{"compound": "rhombohedral YPt7O15F", "space_group": "R3", "method": "B3LYP", "calculated bandgap [eV]": 0.81}
{"compound": "tetragonal Ag2InGaTe4", "space_group": "I-42m", "method": "r2SCAN", "calculated bandgap [eV]": 0.19, "experiment": "AgGa0.5In0.5Te2 (alloy, I-42d): band gap = 1.14 eV (film, optical absorption)"}